{"formula": "TaTe2Cl2", "sg": "C2/m", "xc": "r2SCAN+rVV10", "CBM effective mass [mₑ]": 0.49}
{"formula": "Rh3Al5", "sg": "Cmmm, orthorhombic", "xc": "DFT (r2SCAN)", "density of states at the Fermi energy [per eV per atom]": 0.35}
{"formula": "Cu3Nb2O8", "sg": "P-1, triclinic", "xc": "DFT (r2SCAN)", "noncollinear stabilization energy relative to the most stable collinear configuration [meV per magnetic atom]": 0.0, "stabilisation energy of non-collinear magnetic order at fixed crystal structure [meV per magnetic atom]": 0.0, "noncoplanar stabilization energy relative to the most stable coplanar or collinear spin configuration [meV per magnetic atom]": 0.0, "energy gain of the lowest magnetic state found (collinear or noncollinear) over the trial's own order [meV per magnetic atom]": 0.9, "net magnetic moment per magnetic atom with unconstrained spin directions [Bohr magnetons]": 0.00, "magnetisation with non-collinear order allowed [T]": 0.00}
{"formula": "AgAsO3", "sg": "R-3, rhombohedral", "xc": "hybrid DFT (HSE06)", "calculated band gap [eV]": 2.21}
{"formula": "ZnInGaO4", "sg": "Imma, orthorhombic", "xc": "hybrid DFT (HSE06)", "calculated smallest direct gap [eV]": 3.354, "measured": "ZnInGaO4 (R-3m): band gap = 3.27 eV (powder, optical gap)"}
{"formula": "RbKLi2Te2", "sg": "P4mm, tetragonal", "xc": "GAM", "atomic volume [Å^3/atom]": 33.5}
{"formula": "TaW4", "sg": "I4/m, tetragonal", "xc": "DFT (r2SCAN)", "NN W–W separation [angstrom]": 2.75, "shortest Ta–W bond length [angstrom]": 2.78}
{"formula": "Bi2NiO6", "sg": "Pnnm, orthorhombic", "xc": "r2SCAN+U", "C44 [GPa]": 69.9, "C55 [GPa]": 41.6, "C66 [GPa]": 80.0}
{"formula": "Nb3Al2C", "sg": "P4132", "xc": "DFT (r2SCAN)", "Nb-4d N(EF) per eV per Nb atom": 0.47, "Al-3p N(EF) per eV per Al atom": 0.083, "C-2p N(EF) per eV per C atom": 0.063}
{"formula": "Mn2Ir", "sg": "Cmcm, orthorhombic", "xc": "r2SCAN+DMFT at 600 K with a fixed double counting", "visible light transmittance of a 10 nm metal film (DMFT) [%]": 14, "band gap in the paramagnetic state (DMFT optics) [eV]": 0.0, "DMFT optical spectral weight below 0.5 eV relative to band theory [%]": 45, "α(5000 nm) from DMFT [per μm]": 30.8, "R(5000 nm) from DMFT [%]": 85, "solar absorptance αs of a planar surface (DMFT) [%]": 30.1}
{"formula": "NbFe4P2", "sg": "P42/mnm", "xc": "DFT (r2SCAN)", "bare intraband plasma frequency ħω_p [eV]": 2.84, "minimum Drude plasma frequency over polarization directions [eV]": 2.66, "lowest bulk plasmon energy [eV]": 21.42, "solar absorptivity of the opaque material [%]": 42, "light transmittance τv of a 10 nm layer [%]": 19, "bandwidth of hyperbolic dispersion [eV]": 0.00}
{"formula": "Cs2(OH)Br", "sg": "P21/m, monoclinic", "xc": "hybrid DFT (HSE06)", "calculated smallest direct band-gap energy Eg,dir [eV]": 5.17, "calculated band-gap energy (incl. SOC) [eV]": 5.00}